crystal, symmetry, system, measured, functional, result
Ti, P6/mmm, -0.5% biaxial strain in the (0001) plane, "unstrained Ti (P63/mmc): band gap = 0 eV (a metal, no gap)", PBE, calculated bandgap 0.0 eV
Zr5Ir8Pt2Cu5, P4/m, -, -, r2SCAN, volumetric mass density 14.82 g/cm3; crystal binding energy relative to isolated atoms 6.48 eV/atom; D(EF) 0.39 per eV per atom
ZnSc2Se4, "Fd-3m, no. 227", -, -, r²SCAN+rVV10, volumetric mass density 4.76 g/cm3; crystal binding energy relative to isolated atoms 4.62 eV/atom
VNiB, "Pnma, no. 62", -, -, r2SCAN, shear modulus 179 GPa; Young's modulus 443 GPa